In the laboratory, Cu3Ag2Bi7Pb3S16 (P21/m, 62 atoms per cell, diffraction) shows a volume of the unit cell of 1450 Å³.
According to lab measurements, Na5Fe3F14 (P21/c, 44 atoms per cell, 293 K, diffraction) has a volume of the unit cell of 567 Å³.
According to lab measurements, CaH9C2O4Cl2 (P21/c, Z = 4, 293 K, diffraction) has a volume of the unit cell of 790 Å³.
In the laboratory, SmPd2P2 (ThCr2Si2 type, I4/mmm, Z = 2, X-ray powder diffraction) shows a volume of the unit cell of 166 Å³.